Simulation summary

Compound & Symmetry & Method & Remark & Volume per atom [Å³/atom] & experiment \\
\hline
YCo3P2 & Pmmn & DFT (r2SCAN) & - & 12.9 & - \\
Mn$_{2}$GeSe$_{4}$ & Cmmm & DFT (r2SCAN) & not the ground state & 21.8 & Mn2GeSe4 (Pnma): volume = 23.35 Å³/atom (diffraction) \\